[DFT-LDA] Pb2CdSn2S5 in R-3m: volume per atom = 23.0 Å^3/atom
[PBE0-1/3+SOC] Ge3 Li3 Lu2 Pt3 Sc1 in No. 44: volume per atom = 15.9 Å^3/atom
[DFT (r2SCAN)] Bi1 Nb1 Zr1 in No. 69: volume per atom = 22.5 Å^3/atom
[DFT (r2SCAN)] Cu5 Eu1 In1 in No. 166: volume per atom = 15.8 Å^3/atom; vs experimental value: volume = 16.35 Å³/atom (293 K, diffraction)